{"formula": "Sn2IF3 (Cmcm, Z = 4, diffraction)", "source": "lab-measured", "volume of the unit cell": "551.2 Å³, or 22.97 Å³ per atom"}
{"formula": "TbPo (NaCl type, Fm-3m, Z = 4, 298 K)", "source": "lab-measured", "volume of the unit cell": "244.6 Å³, or 30.58 Å³ per atom"}
{"formula": "Rb2SnCl6 (Fm-3m, Z = 4, diffraction)", "source": "lab-measured", "volume of the unit cell": "1030 Å³, or 28.62 Å³ per atom"}
{"formula": "TaB2 (C32, P6/mmm, Z = 1)", "source": "lab-measured", "volume of the unit cell": "26.79 Å³, or 8.93 Å³ per atom"}
{"formula": "Li2ZrF6 (P-31m, 9 atoms per cell)", "source": "lab-measured", "volume of the unit cell": "99.68 Å³, or 11.08 Å³ per atom"}
{"formula": "SrF2 (Fm-3m, Z = 4, powder X-ray diffraction)", "source": "lab-measured", "volume of the unit cell": "195.2 Å³, or 16.27 Å³ per atom"}
{"formula": "Pd3Ag2S (coldwellite, cubic, P4332, 24 atoms per cell)", "source": "lab-measured", "volume of the unit cell": "380.6 Å³, or 15.86 Å³ per atom"}
{"formula": "Ba2ZnO3 (C2/c, 48 atoms per cell, diffraction)", "source": "lab-measured", "volume of the unit cell": "833.4 Å³, or 17.36 Å³ per atom"}
{"formula": "Nd(FeSb3)4 (Im-3, Z = 2, polycrystal, powder X-ray diffraction)", "source": "lab-measured", "volume of the unit cell": "762.5 Å³, or 22.43 Å³ per atom"}
{"formula": "Gd3AuO6 (P-1, 10 atoms per cell, diffraction)", "source": "lab-measured", "volume of the unit cell": "141.5 Å³, or 14.15 Å³ per atom"}
{"formula": "Zr3SnC2 (P63/mmc, 12 atoms per cell)", "source": "lab-measured", "volume of the unit cell": "194.4 Å³, or 16.20 Å³ per atom"}
{"formula": "BiF3 (Pnma, Z = 4, powder XRD)", "source": "lab-measured", "volume of the unit cell": "223 Å³, or 13.94 Å³ per atom"}
{"formula": "Nb5Ni (Fd-3m, Z = 16, diffraction)", "source": "lab-measured", "volume of the unit cell": "1578 Å³, or 16.44 Å³ per atom"}
{"formula": "PtS2 (Cd(OH)2 type, P-3m1, 3 atoms per cell, 293 K, X-ray powder diffraction)", "source": "lab-measured", "volume of the unit cell": "54.78 Å³, or 18.26 Å³ per atom"}
{"formula": "La3RuI3 (P21/m, 14 atoms per cell, 293 K, diffraction)", "source": "lab-measured", "volume of the unit cell": "506.6 Å³, or 36.19 Å³ per atom"}
{"formula": "CeRh2As2 (CaBe2Ge2 type, P4/nmm, 10 atoms per cell)", "source": "lab-measured", "volume of the unit cell": "180.7 Å³, or 18.07 Å³ per atom"}
{"formula": "MnGa2O4 (alloy, Fd-3m, Z = 8, powder diffraction)", "source": "lab-measured", "volume of the unit cell": "605 Å³, or 10.80 Å³ per atom"}
{"formula": "Sr3CdPtO6 (R-3c, hexagonal axes, 66 atoms per cell, 293 K, diffraction)", "source": "lab-measured", "volume of the unit cell": "933.3 Å³, or 14.14 Å³ per atom"}
{"formula": "RbSbBrF3 (P-1, 12 atoms per cell, diffraction)", "source": "lab-measured", "volume of the unit cell": "267.5 Å³, or 22.29 Å³ per atom"}
{"formula": "Na2Ca3Al2F14 (verneite, I213, 84 atoms per cell, powder XRD Rietveld)", "source": "lab-measured", "volume of the unit cell": "1081 Å³, or 12.87 Å³ per atom"}
{"formula": "H5C3N2 (P21/c, Z = 4, 150 K, diffraction)", "source": "lab-measured", "volume of the unit cell": "313.4 Å³, or 7.84 Å³ per atom"}
{"formula": "Nb3Te4 (P63/m, Z = 2)", "source": "lab-measured", "volume of the unit cell": "359.6 Å³, or 25.69 Å³ per atom"}
{"formula": "La2CuO4 (tetragonal, I4/mmm, 14 atoms per cell, 1073 K)", "source": "lab-measured", "volume of the unit cell": "195.6 Å³, or 13.97 Å³ per atom"}
{"formula": "C4H4NO2 (P-1, Z = 2, 120 K, diffraction)", "source": "lab-measured", "volume of the unit cell": "214.8 Å³, or 9.76 Å³ per atom"}
{"formula": "Ti2FeO5 (Cmcm, Z = 4, diffraction)", "source": "lab-measured", "volume of the unit cell": "372 Å³, or 11.62 Å³ per atom"}
{"formula": "ZrAs (P63/mmc, 8 atoms per cell, diffraction)", "source": "lab-measured", "volume of the unit cell": "161.2 Å³, or 20.16 Å³ per atom"}
{"formula": "Cs2WCl6 (Fm-3m, 36 atoms per cell, synchrotron powder X-ray diffraction)", "source": "lab-measured", "volume of the unit cell": "1101 Å³, or 30.58 Å³ per atom"}
{"formula": "CsSmSiS4 (P212121, 28 atoms per cell, powder XRD refinement)", "source": "lab-measured", "volume of the unit cell": "758.4 Å³, or 27.09 Å³ per atom"}
{"formula": "CuPtF6 (P-1, 16 atoms per cell, diffraction)", "source": "lab-measured", "volume of the unit cell": "196.5 Å³, or 12.28 Å³ per atom"}
{"formula": "MoS2 (hexagonal P63/mmc, P63/mmc, 6 atoms per cell)", "source": "lab-measured", "volume of the unit cell": "106.5 Å³, or 17.74 Å³ per atom"}
{"formula": "(PNCl2)4 (metastable tetragonal, P42/n, Z = 2, single crystal, X-ray diffraction)", "source": "lab-measured", "volume of the unit cell": "701 Å³, or 21.91 Å³ per atom"}
{"formula": "Sc2GeO5 (C2/c, 96 atoms per cell, diffraction)", "source": "lab-measured", "volume of the unit cell": "1219 Å³, or 12.69 Å³ per atom"}